At the r²SCAN+D4 level, Cu6AsSe in P4mm shows a volume per atom of 14.7 Å³/atom.
According to PBEsol, LaYbH2O4 in Pm (biaxial ε∥ = -1.6%, (100) plane) has a volume per atom of 11.3 Å³/atom.
At the r²SCAN level, Hf5W2 in R-3m shows a volume per atom of 20.1 Å³/atom.
At the r²SCAN level, AgCd in Pm-3m shows a volume per atom of 18.7 Å³/atom. Experimentally, it has a volume of 18.46 Å³/atom (diffraction).
According to r²SCAN, CoPd12Cu6 in R-3 has a volume per atom of 13.8 Å³/atom.
At the r²SCAN+D3(BJ)-ATM level, ZnBiBr in Cmcm shows a volume per atom of 31.3 Å³/atom.
At the MACE-MPA-0 (machine-learned potential) level, BaSrLaFeO6 in F-43m (remark: not the ground state) shows a volume per atom of 14.9 Å³/atom.
At the PBEsol level, V7Ga in I4/mmm shows a volume per atom of 13.1 Å³/atom.
At the WC level, Sc2S in P-3m1 (+3.6% axial strain in the [1-100] direction) shows a volume per atom of 20.5 Å³/atom.
At the vdW-DF-cx level, K2Ca(CO3)2 in R-3m shows a volume per atom of 13.7 Å³/atom. In the lab, it shows a volume of 13.80 Å³/atom (diffraction).
At the r²SCAN level, Ti2CoIrGe2 in Pmc21 shows a volume per atom of 14.4 Å³/atom.
At the r²SCAN level, VNi2Ru in P4/mmm shows a volume per atom of 11.8 Å³/atom.
According to r²SCAN, CaNiAl in Pnma has a volume per atom of 18.6 Å³/atom.
According to PET-OMat-S (machine-learned potential), Zn2SeS in Cm has a volume per atom of 21.9 Å³/atom.
According to r²SCAN+D4, As in P63/mmc has a volume per atom of 30.0 Å³/atom. As measured, As (R-3m) has a volume of 21.53 Å³/atom (diffraction).
According to r²SCAN, Cs2HgF6 in P63mc has a volume per atom of 20.2 Å³/atom.
At the r²SCAN level, LaYCuSi3 in Fmmm shows a volume per atom of 20.1 Å³/atom.
According to SevenNet-l3i5 (machine-learned potential), KRbCdFCl3 in Imm2 has a volume per atom of 28.2 Å³/atom.
At the r²SCAN level, Y3CoIn3Sn2 in P-62m shows a volume per atom of 23.8 Å³/atom.
According to r²SCAN, ZrPdIn in Cmcm has a volume per atom of 19.4 Å³/atom.
At the r²SCAN level, SrScB12 in P4/mmm shows a volume per atom of 10.0 Å³/atom.
At the r²SCAN+U+rVV10 level, CsFe2SnCl8 in C2/m shows a volume per atom of 29.0 Å³/atom.
At the PET-OMAD-S (machine-learned potential) level, ZrTaAu8 in Cmmm shows a volume per atom of 17.4 Å³/atom.
At the r²SCAN+rVV10 level, C10H10Br2HgN6O2 in P-1 shows a volume per atom of 11.3 Å³/atom. In the lab, it shows a volume of 12.17 Å³/atom (298 K, diffraction).
At the r²SCAN+rVV10 level, palladium monoselenide in R-3m shows a volume per atom of 19.3 Å³/atom. As measured, PdSe (P42/mbc) has a volume of 19.50 Å³/atom (153 K, diffraction).
According to r²SCAN, Be2GeSiP4 in I-4 has a volume per atom of 17.1 Å³/atom.
According to SevenNet-l3i5 (machine-learned potential), BaSrMgGa2As4 in Cm has a volume per atom of 25.4 Å³/atom.
At the OFR2 level, CaAuLi in Imm2 shows a volume per atom of 21.3 Å³/atom.
At the PET-OMat-S (machine-learned potential) level, TiWNi2Si2 in P21/m shows a volume per atom of 12.9 Å³/atom.
At the PBEsol level, keatite (SiO2) in P43212 (-1.5% uniaxial strain along [110]) shows a volume per atom of 14.4 Å³/atom. Experiment gives unstrained SiO2 (P43212) a volume of 13.22 Å³/atom (293 K, diffraction).
According to r²SCAN+U, LiMn2(PO4)2·2H2O in P1 has a volume per atom of 9.9 Å³/atom.
According to r²SCAN, Sr3Pt4Si4 in Immm has a volume per atom of 20.7 Å³/atom.